Simulation summary

r²SCAN gives BaTa$_{5}$Ni$_{3}$ in No. 57 a largest atomic magnetic moment of 0.09 μB, a magnetization of 0.00 T and a magnitude of the spin polarisation P at the Fermi energy of 0.00 %.

r2SCAN+rVV10 predicts that Co$_{3}$SbAs$_{2}$ in No. 62 has a largest atomic magnetic moment of 0.59 μB, a magnetization of 0.15 T, a magnitude of the spin polarisation P at the Fermi energy of 37 % and an E(lowest non-FM order) − E(FM) of 7 meV per magnetic atom.

r2SCAN+rVV10 predicts that V$_{3}$Mn$_{2}$Ru in No. 123 has a largest atomic magnetic moment of 2.71 μB, a magnetization of 0.01 T and a magnitude of the spin polarisation P at the Fermi energy of 6 %.

r²SCAN gives Ti$_{3}$Ta$_{4}$ in No. 191 a largest atomic magnetic moment of 0.40 μB, a magnetization of 0.20 T, a magnitude of the spin polarisation P at the Fermi energy of 26 % and an E(lowest non-FM order) − E(FM) of 6 meV per magnetic atom.

r2SCAN+U gives PbCu$_{4}$Co$_{6}$Mn$_{2}$O$_{16}$ in No. 12 a largest atomic magnetic moment of 2.62 μB, a magnetization of 0.00 T and an E(lowest non-FM order) − E(FM) of -4 meV per magnetic atom.

As measured, Ca2RuO4 (Pbca) has an ordered moment of 1.3 μB (S-Pbca (insulating), for Ru, neutron powder diffraction). HSE06 gives Ca$_{2}$RuO$_{4}$ in No. 61 a largest atomic magnetic moment of 1.14 μB, a magnetization of 0.00 T and an E(lowest non-FM order) − E(FM) of -12 meV per magnetic atom.

Experimentally, MnGa (L1_0, P4/mmm) has a saturation magnetisation of 0.78 T. r²SCAN predicts that L10 MnGa in P4/mmm has a largest atomic magnetic moment of 3.44 μB, a magnetization of 0.00 T, a magnitude of the spin polarisation P at the Fermi energy of 0.00 % and an E(lowest non-FM order) − E(FM) of -73 meV per magnetic atom.

r²SCAN predicts that Mn$_{2}$CoGe$_{3}$ in No. 65 has a largest atomic magnetic moment of 2.50 μB, a magnetization of 0.00 T, a magnitude of the spin polarisation P at the Fermi energy of 0.00 % and an E(lowest non-FM order) − E(FM) of -28 meV per magnetic atom.

r²SCAN predicts that NdMg$_{2}$Ni$_{9}$ in No. 166 (remark: 4f moments left out) has a largest atomic magnetic moment of 0.45 μB, a magnetization of 0.24 T, a magnitude of the spin polarisation P at the Fermi energy of 51 % and an E(lowest non-FM order) − E(FM) of 13 meV per magnetic atom.

r²SCAN gives Ti$_{2}$AuGa in No. 123 (remark: the magnetic order is undecided) a largest atomic magnetic moment of 0.78 μB, a magnetization of 0.34 T, a magnitude of the spin polarisation P at the Fermi energy of 29 % and an E(lowest non-FM order) − E(FM) of -2 meV per magnetic atom.

r²SCAN predicts that Ti$_{6}$Mo$_{2}$Fe$_{11}$ in No. 187 has a largest atomic magnetic moment of 2.56 μB, a magnetization of 0.82 T and a magnitude of the spin polarisation P at the Fermi energy of 19 %.

r2SCAN+rVV10 predicts that Al2NbVTe6 in P3m1 (remark: the magnetic order is undecided) has a largest atomic magnetic moment of 2.53 μB, a magnetization of 0.10 T and an E(lowest non-FM order) − E(FM) of 0.0 meV per magnetic atom.

r2SCAN+rVV10 predicts that La$_{3}$Co$_{2}$TlSn$_{6}$ in No. 65 (remark: the magnetic order is undecided) has a largest atomic magnetic moment of 0.75 μB, a magnetization of 0.06 T, a magnitude of the spin polarisation P at the Fermi energy of 20 % and an E(lowest non-FM order) − E(FM) of 4 meV per magnetic atom.

r²SCAN gives LiNi$_{3}$ in No. 44 a largest atomic magnetic moment of 0.65 μB, a magnetization of 0.46 T, a magnitude of the spin polarisation P at the Fermi energy of 55 % and an E(lowest non-FM order) − E(FM) of 40 meV per magnetic atom.

r2SCAN+U predicts that Cd$_{3}$Fe$_{9}$O$_{16}$ in No. 6 has a largest atomic magnetic moment of 4.00 μB, a magnetization of 0.00 T and an E(lowest non-FM order) − E(FM) of -69 meV per magnetic atom.

r²SCAN gives Ca$_{3}$CuNi$_{2}$N$_{3}$ in No. 66 a largest atomic magnetic moment of 0.65 μB, a magnetization of 0.00 T and an E(lowest non-FM order) − E(FM) of -6.7 meV per magnetic atom.

r²SCAN gives Co$_{12}$Pt$_{4}$N$_{3}$ in No. 139 a largest atomic magnetic moment of 2.05 μB, a magnetization of 1.26 T, a magnitude of the spin polarisation P at the Fermi energy of 79 % and an E(lowest non-FM order) − E(FM) of 38 meV per magnetic atom.

r²SCAN gives Cu$_{8}$Ga$_{7}$WO$_{16}$ in No. 1 (remark: the magnetic order is undecided) a largest atomic magnetic moment of 0.70 μB, a magnetization of 0.07 T and a magnitude of the spin polarisation P at the Fermi energy of 64 %.

r²SCAN gives Co$_{2}$Pd$_{5}$PbSeS in No. 107 a largest atomic magnetic moment of 1.39 μB, a magnetization of 0.21 T, a magnitude of the spin polarisation P at the Fermi energy of 14 % and an E(lowest non-FM order) − E(FM) of 15 meV per magnetic atom.

r2SCAN+U+rVV10 gives NiSc$_{2}$SbO$_{6}$ in No. 176 (remark: the magnetic order is undecided) a largest atomic magnetic moment of 0.96 μB, a magnetization of 0.03 T and an E(lowest non-FM order) − E(FM) of -6 meV per magnetic atom.

r2SCAN+rVV10 predicts that LaCoThS$_{5}$ in No. 9 (remark: the magnetic order is undecided) has a largest atomic magnetic moment of 1.82 μB, a magnetization of 0.00 T and an E(lowest non-FM order) − E(FM) of -0.6 meV per magnetic atom.

r²SCAN predicts that Tl$_{16}$Hg$_{7}$WTe$_{16}$ in No. 1 has a largest atomic magnetic moment of 1.17 μB, a magnetization of 0.00 T and an E(lowest non-FM order) − E(FM) of -2 meV per magnetic atom.

r2SCAN+U gives KCoMn$_{2}$O$_{6}$ in No. 63 (remark: the magnetic order is undecided) a largest atomic magnetic moment of 2.66 μB, a magnetization of 0.52 T and an E(lowest non-FM order) − E(FM) of 0.0 meV per magnetic atom.

r2SCAN+rVV10 gives Ca$_{5}$P$_{3}$ in No. 193 (remark: the magnetic order is undecided) a largest atomic magnetic moment of 0.06 μB, a magnetization of 0.06 T and a magnitude of the spin polarisation P at the Fermi energy of 6 %.

B3LYP gives Pb$_{7}$PdZr$_{8}$O$_{24}$ in No. 8 (remark: the magnetic order is undecided) a largest atomic magnetic moment of 1.18 μB, a magnetization of 0.04 T and an E(lowest non-FM order) − E(FM) of 0.0 meV per magnetic atom.

r2SCAN+rVV10 gives CrOF in No. 59 a largest atomic magnetic moment of 2.43 μB, a magnetization of 0.00 T and an E(lowest non-FM order) − E(FM) of -1 meV per magnetic atom.

r²SCAN gives Gd2Co2Zn in Immm a largest atomic magnetic moment of 7.29 μB, a magnetization of 1.70 T, a magnitude of the spin polarisation P at the Fermi energy of 9 % and an E(lowest non-FM order) − E(FM) of -69 meV per magnetic atom.

r²SCAN gives HfMnSn2 in C2/m (remark: the magnetic order is undecided) a largest atomic magnetic moment of 3.77 μB, a magnetization of 0.04 T, a magnitude of the spin polarisation P at the Fermi energy of 8 % and an E(lowest non-FM order) − E(FM) of -1 meV per magnetic atom.

r²SCAN predicts that Fe5CoGaGe in P4/mmm has a largest atomic magnetic moment of 2.78 μB, a magnetization of 1.78 T, a magnitude of the spin polarisation P at the Fermi energy of 19 % and an E(lowest non-FM order) − E(FM) of 55 meV per magnetic atom.

r2SCAN+rVV10 gives Zn2TiTe4 in P4/mmm a largest atomic magnetic moment of 0.68 μB, a magnetization of 0.05 T, a magnitude of the spin polarisation P at the Fermi energy of 44 % and an E(lowest non-FM order) − E(FM) of 4 meV per magnetic atom.

r2SCAN+U predicts that LaCuO3 in R-3c has a largest atomic magnetic moment of 0.79 μB, a magnetization of 0.00 T and an E(lowest non-FM order) − E(FM) of -184 meV per magnetic atom.

r²SCAN gives Mn$_{3}$GaB in No. 221 a largest atomic magnetic moment of 3.03 μB, a magnetization of 1.72 T, a magnitude of the spin polarisation P at the Fermi energy of 16 % and an E(lowest non-FM order) − E(FM) of 54 meV per magnetic atom.